DFT results

1. ZrNiZnAl [P-6m2]: DFT-HSE06 N(E) within ~0.2 eV of EF 0.247 states/eV per atom
2. CaZn4 [I4/mmm]: DFT (LDA) N(E) within ~0.2 eV of EF 0.459 states/eV per atom
3. Fe2RuB3 [R32]: PBEsol+SOC N(E) within ~0.2 eV of EF 0.399 states/eV per atom
4. BaCaAu2Ag2 [P-3m1], at 2 GPa: DFT (LDA) N(E) within ~0.2 eV of EF 0.302 states/eV per atom
5. NbMoRhAl [P4mm]: DFT-r2SCAN N(E) within ~0.2 eV of EF 0.828 states/eV per atom, average Fermi velocity 3.000 10⁵ m/s, orientationally averaged unscreened plasma frequency 4.200 eV, basal-plane Drude plasma energy ħω_p 4.569 eV, ħω_p,c 3.341 eV, direction-averaged ρλ 10.17 10⁻¹⁶ Ω m²
6. TiNbCu2 [P4/mmm]: DFT-HSE06 N(E) within ~0.2 eV of EF 0.743 states/eV per atom, average Fermi velocity 4.803 10⁵ m/s
7. MoPt [Pmma], under uniaxial strain of +1% in the [001] direction, other dimensions fixed: DFT-PBEsol N(E) within ~0.2 eV of EF 0.732 states/eV per atom, average Fermi velocity 3.731 10⁵ m/s, E_strain 2.341 meV/atom, uniaxial stress σ (positive in tension) 5.049 GPa
8. WN [P63/mmc]: DFT-HSE06 N(E) within ~0.2 eV of EF 0.320 states/eV per atom, average Fermi velocity 9.846 10⁵ m/s
9. Hf2TaCN [R3m], using the Hf2ZrCN cell parameters: vdW-DF-cx N(E) within ~0.2 eV of EF 0.243 states/eV per atom
10. SrRh2P2 [I4/mmm], using the BaRh2P2 cell parameters: DFT-PBEsol N(E) within ~0.2 eV of EF 0.576 states/eV per atom
11. CuIn5 [P4/mmm], -1.5% biaxial strain parallel to (100): DFT-HSE06 N(E) within ~0.2 eV of EF 0.381 states/eV per atom, E_strain 3.784 meV/atom, avg. in-plane stress (+ = tension) -1.323 GPa
12. Mg2InN [R-3m]: DFT-HSE06 N(E) within ~0.2 eV of EF 0.169 states/eV per atom, average Fermi velocity 6.370 10⁵ m/s
13. NbTi3C4 [Pmmm]: DFT-PBEsol N(E) within ~0.2 eV of EF 0.250 states/eV per atom, modulus of rigidity (Hill average) 204.3 GPa, polycrystalline Young's modulus (Hill) 493.7 GPa, VRH Poisson's ratio 0.208, longitudinal wave speed cL in a polycrystal 9.784 km s⁻¹, speed of sound (shear waves, polycrystal) 5.939 km s⁻¹; vs observed: Ti0.75Nb0.25C (alloy, Fm-3m): Young's modulus = 497 GPa (nanoindentation)
14. CuAl5 [Pmmm]: DFT (LDA) N(E) within ~0.2 eV of EF 0.359 states/eV per atom
15. TaWSe3S [Pm]: rMS-RPBEl N(E) within ~0.2 eV of EF 0.479 states/eV per atom
16. ScZrRh6 [P4/mmm]: optB88-vdW N(E) within ~0.2 eV of EF 0.951 states/eV per atom
17. PdTe5 [P2/m], (100) surface, 20.3 Å slab: r²SCAN-L N(E) within ~0.2 eV of EF 0.502 states/eV per atom
18. Ag3CuAl4 [P4/mmm]: optB86b-vdW+SOC N(E) within ~0.2 eV of EF 0.369 states/eV per atom
19. Sc4RhCo2Hg [R-3m], +2.4% (0001) biaxial strain, out-of-plane dimension fixed: DFT-r2SCAN N(E) within ~0.2 eV of EF 0.643 states/eV per atom, spin polarization around the Fermi energy -5.30 %, largest local spin magnetic moment μ_spin 1.697 μ_B
20. MgGa2 [Fd-3m]: LDA (VWN) N(E) within ~0.2 eV of EF 0.389 states/eV per atom
21. URu3B2 [P6/mmm]: DFT-r2SCAN N(E) within ~0.2 eV of EF 0.555 states/eV per atom, spin polarization around the Fermi energy 43.28 %, largest local spin magnetic moment μ_spin 1.750 μ_B
22. Fe2ZnSi [P4/mmm], under uniaxial strain of +4.5% in the [001] direction, other dimensions fixed: LDA (VWN) N(E) within ~0.2 eV of EF 0.994 states/eV per atom, average Fermi velocity 2.642 10⁵ m/s, spin polarization around the Fermi energy -60.29 %, largest local spin magnetic moment μ_spin 0.728 μ_B
23. RuCuBi2O6 [R3], at 6 GPa: DFT (LDA) (remark: not the ground state) N(E) within ~0.2 eV of EF 0.677 states/eV per atom, largest local spin magnetic moment μ_spin 0.000 μ_B
24. Ba2SrAg [Pnma], (010) surface, 16.6 Å slab: r²SCAN+rVV10 N(E) within ~0.2 eV of EF 1.362 states/eV per atom